- Co4Cr16O39 in Pmm2: r²SCAN+U (remark: the magnetic order is undecided) net magnetic moment 0.44 μB/atom
- ZrSnGeSiO8 in #6: PBEsol hole mass (harmonic mean over directions) 1.661 m_e, shear modulus (Hill average) 111.8 GPa, Young's modulus (Hill average) 287.3 GPa, highest zone-centre vibration of the computed cell 846.5 cm⁻¹, Poisson's ratio (Hill average) 0.285, longitudinal speed of sound in a polycrystal 8.034 km/s
- Cs2V2HF5 in #38: r²SCAN+U density 4.65 g/cm³, energy above competing phases 9 meV/atom
- MgGeN2 in R3m: PBEsol elastic constant C33 299.8 GPa, elastic constant C44 51.77 GPa, Poisson's ratio (Hill average) 0.284, longitudinal speed of sound in a polycrystal 7.299 km/s, transverse speed of sound in a polycrystal 4.009 km/s, elastic Debye temperature 581.6 K
- L12 NaPb3: WC (remark: doubtful) mean Fermi velocity 5.999 10⁵ m/s
- ZnGeN2 in I-42d: HSE06 calculated least direct gap 3.00 eV; vs experiment: ZnGeN2 (Pna21): band gap = 3.2 eV
- Ca(OH)I in P63mc: r²SCAN+rVV10 formation energy -2.00 eV/atom
- FeRh2Cu in #225: r2SCAN density 10.41 g/cm³, energy above competing phases 53 meV/atom, cohesive energy 4.94 eV/atom, states at Fermi level 0.74 per eV per atom
- Sr3Ge2C6H3 in #160: r2SCAN phonon-limited resistivity at 300 K along the best direction in r2SCAN 10.82 μΩ cm, ratio of the highest to the lowest resistivity by direction in r2SCAN 59.15, phonon-limited resistivity at 77 K by Ziman's formula in r2SCAN 1.70 μΩ cm, rise of the phonon-limited resistivity with temperature at 300 K in r2SCAN 0.649 % per K, Drude lifetime of the electrons at 300 K in r2SCAN 35.3 fs, plasma energy in r2SCAN 2.94 eV
- V8O in #136: PBEsol+DMFT at 600 K with a fixed double counting, paramagnetic paramagnet's gap by DMFT 0.0 eV, mass enhancement by DMFT 1.3, electronic heat capacity coefficient γ by DMFT, per formula unit 21.7 mJ/(mol K²), largest instantaneous local moment along one axis by DMFT 1.91 μB, paramagnet's largest lasting local moment along one axis by DMFT 0.2 μB
- epsilon-gallium monoselenide, ultrathin sheet, 2 layers: LDA cleavage energy 0.14 J/m2
- Bi3S4 in #11: r2SCAN density 6.42 g/cm³, energy above competing phases 115 meV/atom, cohesive energy 2.96 eV/atom, states at Fermi level 0.27 per eV per atom
- InAl2AsP2 in #36: HSEsol volume 22.4 Å³/atom
- zinc-blende ZnS in F-43m, -1% biaxial strain in the (001) plane: HSE06 calculated smallest direct gap 3.502 eV; vs experiment: unstrained ZnS (F-43m): band gap = 3.7 eV (295 K, optical transmission)
- O3-NaScO2 in R-3m, at 4 GPa: LDA volume 10.7 Å³/atom; vs experiment: NaScO2 (R-3m) at ambient pressure: volume = 11.77 Å³/atom (diffraction)
- La3In in #194: a sum over the Fermi surface (r²SCAN on LDA's structure, without spin-orbit coupling) resistivity times mean free path, along the worst axis 23.1 10⁻¹⁶ Ω m², spin polarisation of the current, negative for the minority spin 0.0 %